formula & symmetry & system & experiment & method & volume [Å³/atom] \\
\hline
ZrSn5N8 & R-3m & - & - & AM05 & 13.3 \\
In$_{2}$AlP$_{3}$ & Imm2 & - & - & r2SCAN meta-GGA & 23.8 \\
Sr2MgAl3Ge4 & P-4m2 & - & - & r2SCAN meta-GGA & 22.2 \\
NbW$_{4}$Si$_{3}$C$_{8}$ & P3m1 & - & - & MS-B86bl & 12.1 \\
Co2HfSiGe & P4/mmm & 2 + 2 superlattice & - & DFT (PBEsol) & 13.5 \\
Bi$_{2}$CdO$_{6}$ & P321 & - & volume = 13.93 Å³/atom (diffraction) & r2SCAN meta-GGA & 13.9 \\
AuSb$_{2}$ & Fm$\bar{3}$m & - & volume = 24.57 Å³/atom (diffraction) & PET-OMAD-S (machine-learned potential) & 25.9 \\
WB$_{2}$S$_{4}$ & P3 & - & - & r2SCAN+rVV10 & 16.2 \\
Cs$_{3}$AuS$_{2}$ & R$\bar{3}$c & - & - & r2SCAN+rVV10 & 39.3 \\
MoSe$_{2}$ & C2/m & - & - & vdW-DF2 & 23.8 \\
Li$_{2}$Ca$_{2}$Si$_{5}$O$_{13}$ & P$\bar{1}$ & - & - & r2SCAN meta-GGA & 12.2 \\
SrMg2P2 & P-3m1 & +2.4% uniaxial strain along [0001] & - & DFT-LDA & 22.6 \\
CrAu$_{5}$ & C2/m & +2% uniaxial strain along [001] & - & PET-OMat-S (machine-learned potential) & 17.5 \\
TiCu$_{6}$Be$_{6}$ & Immm & - & - & r2SCAN meta-GGA & 10.1 \\
Tl$_{2}$USnS$_{4}$ & P2/m & - & - & r2SCAN+rVV10 & 26.8 \\
MgVRuIr & Pmma & - & - & r2SCAN meta-GGA & 14.1 \\
C16H12N2O5 & P-1 & - & - & r2SCAN+rVV10 & 9.4 \\
Ba3MnTi2O9 & P-3m1 & - & - & r2SCAN+U & 12.5 \\
ZrPd$_{2}$CoSi$_{4}$ & Pm & - & - & r2SCAN meta-GGA & 14.9 \\
Nd2W2C3 & C2/m & - & - & r2SCAN meta-GGA & 15.9 \\
CaCu$_{4}$Al$_{8}$ & I4/mmm & - & - & r2SCAN meta-GGA & 15.1 \\
rock-salt CdS & Fm$\bar{3}$m & - & CdS (F-43m): volume = 24.81 Å³/atom (diffraction) & HISS & 20.0 \\
Rb$_{2}$Ra$_{2}$S$_{2}$O & Cm & - & - & DFT (PBEsol) & 37.3 \\
C$_{18}$H$_{12}$N$_{2}$Se$_{2}$ & P$\bar{1}$ & at 2 GPa & - & r2SCAN+D3(BJ) & 9.5 \\